## intermetallic ScTiIrNi (110) [No. 216], 10.9 Å thin film
HISS+SOC results
computed band gap: 0.0 eV

## SiSb [No. 12]
HSE06 results
computed band gap: 1.0 eV

## barium lanthanum tantalum oxide Ba2LaTaO6 [No. 148]
HSE06 results
computed band gap: 5.2 eV

## ScVO4 [C2/m]
HSE06 results
computed band gap: 4.4 eV
measured: ScVO4 (I41/amd): optical gap 3.49 eV (77 K, lowest band of the luminescence excitation spectrum)

## K2Na2Gd4Nb2O13 [No. 15]
HSE06 results
computed band gap: 5.5 eV

## intermetallic Nb2V2PdIn [No. 35], under uniaxial strain of -2.4% in the [010] direction
PBEsol results
computed band gap: 0.0 eV

## Co4As3S5 [R3]
r²SCAN results
computed band gap: 0.0 eV

## Cd3Ga2 [P-3m1], on the lattice of Ag3Ga2
HSE06 results
computed band gap: 0.0 eV

## intermetallic TiTaMnFe [No. 216]
r²SCAN results
computed band gap: 0.0 eV

## barium lutetium oxide Ba3Lu2O7 [No. 139]
HSE06 results
computed band gap: 0.0 eV

## SeS2 [C2]
r²SCAN+rVV10 results
computed band gap: 1.7 eV

## Rb5Nb2S4Cl9 [No. 71]
r²SCAN+rVV10 results
computed band gap: 1.8 eV

## half-Heusler lithium zinc arsenide [No. 216]
HSE06 results
computed band gap: 1.6 eV
measured: band gap 1.51 eV

## AsSe [P21/c], +2% uniaxial strain along [010], other dimensions held
rev-vdW-DF2 results
computed band gap: 0.9 eV
measured: unstrained AsSe (amorphous): optical gap 1.55 eV (298 K, photon energy where absorption coefficient is about 8 cm-1, optical transmission)

## rubidium palladium antimonide Rb2PdSb2 [No. 63]
r²SCAN+rVV10 results
computed band gap: 0.9 eV

## iridium boride IrB3 [No. 187], (11-20) face, 5.8 Å thin film
LDA results
computed band gap: 0.0 eV

## intermetallic ScHfRuNi [No. 216]
r²SCAN+rVV10 results
computed band gap: 0.0 eV

## intermetallic LaRh2Cu4 [No. 139]
r²SCAN-L results
computed band gap: 0.0 eV

## gallium bismuth nitride GaBiN [No. 166]
r²SCAN+rVV10 results
computed band gap: 0.0 eV

## In7RhGeO8 [No. 216]
HSE06 results
computed band gap: 1.7 eV

## NbSiBi [No. 129]
MS1 results
computed band gap: 0.0 eV

## black phosphorus, +3% [100]/[001] shear strain
HSE06+D3(BJ) results
computed band gap: 0.0 eV
measured: unstrained P (black phosphorus (orthorhombic), Cmce): band gap 0.33 eV (4.4 K, scanning tunneling spectroscopy)

## InGaAlP3 [Cc], (010) surface, 11.9 Å film
v2-sregTM results
computed band gap: 1.4 eV

## Ba4BiAsO8 [No. 65], in the Ba4BiSbO8 lattice
r²SCANh results
computed band gap: 2.5 eV